## monoclinic Cl₆PdSn₂ in P2₁/c, monoclinic
r2SCAN+rVV10 results
EFG V_zz (Sn): -8.88 ×10²¹ V/m²
EFG asymmetry (Sn): 0.15

## triclinic C₁₆H₁₂N₂O₈ in P1̄, triclinic, point defect S_O, 2i, frac. coords. 0.25 0.5 0.7, atomic μ fixed by the host's decomposition phases
r2SCAN+rVV10 with HSE06 band edges results
energy of defect formation with the Fermi level at the gap centre: -0.04 eV

## orthorhombic Ag₂RaS₄Sn in I222, orthorhombic
HSE06 results
calculated band-gap energy: 1.44 eV

## orthorhombic AuLa₂Ni₂ in Immm, orthorhombic
PET-OMat-S (machine-learned potential) results
V/N: 21.3 Å3/atom

## Y4NiZn in F-43m
r2SCAN results
bare conduction-electron plasma energy E_p: 1.71 eV
lowest bulk plasmon energy: 12.68 eV
α_s (opaque sample): 42 %
light transmittance τ_v of a 10 nm layer: 22 %
interband ε_2 averaged over 800–2500 nm: 35

## monoclinic C₁₀H₁₀CdCl₄N₂ in C2/c, monoclinic
HSE06 results
calculated direct gap E_g^dir: 2.97 eV
calculated energy gap including spin-orbit interaction: 2.93 eV

## monoclinic Ag₃F₈ in P2₁/c, monoclinic, calculated at 300 K
r2SCAN results
100 × F_cubic/F_harmonic at classical thermal displacements: 19
4ph percentage of the scattering rate of heat-carrying modes: 17
off-diagonal contribution to lattice thermal conductivity in percent: 24

## orthorhombic ordered Cd₀.₅Zn₀.₅NiF₄ in Cmmm, orthorhombic
r2SCAN+U results
spacing between the uppermost valence band and the next one of like spin: 0.09 eV

## monoclinic K₂PuS₄Sb in P2/m, monoclinic
r2SCAN+rVV10 results
electron DOS effective mass: 9.1 m_0
N_c at room temperature: 6.9e+20 per cm³
gap to the next-higher conduction band in the same spin channel: 0.16 eV
hole effective mass m_p*: 5.1 m_0
density of states effective mass of holes: 12 m_0
effective density of states for holes at room temperature: 1e+21 per cm³

## rhombohedral Ca₂NiO₆Pd in R3̄, rhombohedral, 0% unlike-species pairs, R3̄ ordering
HSE06 results
total energy with respect to the R3-ordered phase: 6.167 meV atom⁻¹

## orthorhombic Au₄Pd₃Zr in Immm, orthorhombic
r2SCAN results
incompressibility: 163 GPa

## hexagonal molybdenum monophosphide, (112̄0)-plane biaxial strain: +1%
r2SCAN results
unit-cell parameter a: 3.254 Å
c: 3.213 Å
density: 7.218 g/cm^3
mean nearest-neighbor separation: 2.463 Å
minimum distance from P to its nearest neighbors: 2.463 Å
maximum first-shell P–neighbour separation r_max: 2.472 Å
experimental value: unstrained MoP (WC-type hexagonal, P-6m2): a = 3.226 Å (single crystal, 300 K, single-crystal X-ray diffraction); unstrained MoP (hexagonal, P-6m2): density = 7.34 g/cm³ (298 K)

## Tb3WB7 in Cmcm
r2SCAN+SOC results
remark: The undoped crystal's own electrons and holes change the coefficient by 10 μV/K or more up to 10²¹ per cm³ at 300 K, up to 10²¹ at 600 K and up to 10²¹ at 900 K, and the second set's often at heavier doping and lower temperature too. Those values, of which some even have their sign reversed, hang on the overlap, and on giving electrons and holes the same relaxation time. r2SCAN can close a real gap. In the DFT code and without spin-orbit coupling, HSE06 gives these bands no gap
S_c (undoped, 300 K): -25 μV K⁻¹
S_c (undoped, 600 K): -2 μV K⁻¹
S_c (undoped, 900 K): 4 μV K⁻¹

## cubic AgLaMgZn in F4̄3m, cubic
r2SCAN results
d_NN(La–Ag): 3.09 Å
d_NN(La–Zn): 3.09 Å
d_NN(Mg–Ag): 3.09 Å

## tetragonal NbRu₂V₃ in P4/mmm, tetragonal
PBEsol results
incompressibility: 241 GPa

## trigonal Ag₂LiSb₂Yb in P3̄m1, trigonal
HSE06 results
V/N: 22.7 Å3/atom

## AgCuAsO4 in I-4, +4.5% shear strain between [100] and [001]
r2SCAN results
frequency of the lowest Γ-point optical mode (negative values denote imaginary frequencies): 77.37 cm⁻¹

## molysite (iron trichloride) in R3̄, rhombohedral, (101̄4) facet, top layer FeCl₂, then Cl, from the bulk band edges
r2SCAN+U+rVV10 results
surface ionization potential: 8.46 eV

## orthorhombic NbPd₂Ti in Pmmm, orthorhombic
r2SCAN results
E_form: -0.41 eV/atom

## rhombohedral Co₃H₂O₁₀RaV₂ in R3̄m, rhombohedral
r2SCAN+U shifted to the HSE06 gap results
refractive index extrapolated to infinite wavelength: 2.01
high-frequency relative permittivity: 4.05
index of refraction at 589 nm: 2.07
birefringence in the long-wavelength limit: 0.041
birefringence at 589 nm: 0.038
Abbe's number: 23

## monoclinic CeCs₃F₇ in Cm, monoclinic
r2SCAN results
EFG V_zz (Ce): 0.52 ×10²¹ V/m²
EFG asymmetry (Ce): 0.61

## β-molybdenum digermanide in I4/mmm, tetragonal
r2SCAN results
average linear thermal expansion coefficient at room temperature: 9.4 ppm/°C
average linear thermal expansion coefficient between 300 and 1000 K: 10.0 ppm/°C
mean linear CTE at room temperature (full QHA): 9.9 ppm/°C
electronic contribution to the CTE: 0.1 ppm/°C
Gruneisen constant at room temperature: 1.90
thermal pressure coefficient γ_V at room temperature: 4.9 MPa/K

## LiLa2Ge4Si2 in Cmmm
r2SCAN results
E_form: -0.42 eV/atom

## orthorhombic HoKMo₂O₈ in Pbcn, orthorhombic
r2SCAN results
elastic constant C44: 17.6 GPa
elastic constant C55: 24.2 GPa
elastic constant C66: 11.9 GPa

## Sc6CoCu in I4/mmm
r2SCAN results
EFG V_zz (Co): -0.67 ×10²¹ V/m²
EFG asymmetry (Co): 0.96
size of the Co NMR quadrupolar coupling C_Q: 6.80 MHz
frequency of the uppermost Co NQR line: 1.31 MHz
EFG V_zz (Cu): 1.29 ×10²¹ V/m²
EFG asymmetry (Cu): 0.01

## layered perovskite Ca₃O₇Ti₂, point defect Vac_Ti
r2SCAN with HSE06 band edges results
remark: further charges may be stable
transition level (+4/+2) above E_v: 1.17 eV
transition level (+4/+2) below E_c: 2.89 eV
double donor level (+2/+1) above E_v: 1.29 eV
double donor level (+2/+1) below E_c: 2.77 eV
donor level (+1/0) above E_v: 1.41 eV
donor level (+1/0) below E_c: 2.65 eV

## orthorhombic Ba₂GaLaS₅ in Cmc2₁, orthorhombic
r2SCAN+rVV10 results
E_form: -2.06 eV/atom

## cubic RhRuSiZn in F4̄3m, cubic
r2SCAN results
R at λ = 450 nm: 46 %
R at λ = 550 nm: 45 %
R at λ = 633 nm: 41 %
R at λ = 650 nm: 41 %

## Re₃Bi gate electrode on a-ZrO₂
r2SCAN results
remark: a learned potential made the glass
separated-electrode WF: 4.089 eV
rigid work of separation: 0.190 J m⁻²

## orthorhombic AgSe₃SrY in Cmcm, orthorhombic
r2SCAN+rVV10 results
electron effective mass m*: 0.74 m_0

## triclinic Cu₂O₇Ta₂ in P1̄, triclinic, temperature: 300, grain: 50, mass of: Ta, mass: 92.9
Boltzmann equation in r2SCAN+U, with Ta's mass set to 92.9 results
remark: without scattering by spins
r2SCAN+U phonon thermal conductivity in the b direction at room temperature from the Boltzmann transport equation with one element's atomic mass changed: 1.85 W m⁻¹ K⁻¹
r²SCAN+U Boltzmann transport lattice thermal conductivity κ_lat along c at room temperature with one element assigned a different mass: 1.79 W m⁻¹ K⁻¹
κ_l,avg (grain size 50 nm, T = 300 K, BTE/r2SCAN+U, mass of one species changed): 1.75 W m⁻¹ K⁻¹

## orthorhombic Nb₁₂PtSn₃ in Pmmm, orthorhombic, neutral point defect Vac_Nb (site 1 of 5), 32-atom simulation cell, with respect to the elemental phases
r2SCAN results
formation enthalpy: 2.35 eV